{"formula": "PbCd3S3Se", "sg": "R3m", "case": "at 4 GPa", "xc": "N12", "volume [Å3/atom]": 26.0}
{"formula": "cubic europium(II) fluoride", "xc": "BLYP", "volume [Å3/atom]": 17.4, "lab value": "volume 16.23 Å³/atom (diffraction)"}
{"formula": "NiPtW2", "sg": "Pmm2", "xc": "MACE-MPA-0 (machine-learned potential)", "volume [Å3/atom]": 14.6}
{"formula": "Rb3AlBi2", "sg": "Ibam", "xc": "r2SCAN+rVV10", "volume [Å3/atom]": 42.6}
{"formula": "VW", "sg": "Pm-3m", "xc": "r²SCAN", "volume [Å3/atom]": 14.4}
{"formula": "KEuPS4", "sg": "P21/m", "xc": "r2SCAN+rVV10", "volume [Å3/atom]": 24.9, "lab value": "KEuPS4 (Pnma): volume 25.82 Å³/atom (168 K, diffraction)"}
{"formula": "C13H16BNO2", "sg": "C2/c", "xc": "r2SCAN+rVV10", "volume [Å3/atom]": 9.4}
{"formula": "Nb2K3AsSe11", "sg": "Cc", "xc": "PBE0", "volume [Å3/atom]": 29.5, "lab value": "volume 27.76 Å³/atom (diffraction)"}
{"formula": "CaFeVP4O14", "sg": "P1", "xc": "r2SCAN+U", "volume [Å3/atom]": 12.6}
{"formula": "In2Ag2GeSe6", "sg": "Cc", "xc": "MS2", "volume [Å3/atom]": 26.4, "lab value": "volume 25.76 Å³/atom (diffraction)"}
{"formula": "In4C", "sg": "P2/c", "xc": "r²SCAN", "volume [Å3/atom]": 23.7}
{"formula": "Co2AgCu", "sg": "P4mm", "xc": "SevenNet-l3i5 (machine-learned potential)", "volume [Å3/atom]": 13.2}
{"formula": "Al3Rh2NiZrHf2", "sg": "Amm2", "xc": "r²SCAN", "volume [Å3/atom]": 16.5}
{"formula": "LaIn", "sg": "Cmcm", "xc": "r²SCAN", "volume [Å3/atom]": 30.1}
{"formula": "Fe3Co2Mn", "sg": "P-3m1", "xc": "MEAM (force field)", "volume [Å3/atom]": 11.7}
{"formula": "Ir2Sr3Ge4", "sg": "C2/m", "xc": "r²SCAN", "volume [Å3/atom]": 24.4}